Simulation summary

At the r²SCAN+U ΔSCF, scaled to measurement level, SrSCl (Cmce) shows an est. first 4f-to-5d transition energy of Ce(III) in absorption of 2.87 eV. According to PBEsol ΔSCF, scaled to measurement, Cs2RbLuH6 (I4/m) has an est. first 4f-to-5d transition energy of Ce(III) in absorption of 2.01 eV. At the PBEsol ΔSCF, scaled to measurement level, KAcO2 (R-3m) shows an est. first 4f-to-5d transition energy of Ce(III) in absorption of 2.73 eV. At the r²SCAN+U ΔSCF, scaled to measurement level, calcium cyanamide (CaCN2) (R-3m) shows an est. first 4f-to-5d transition energy of Ce(III) in absorption of 2.95 eV.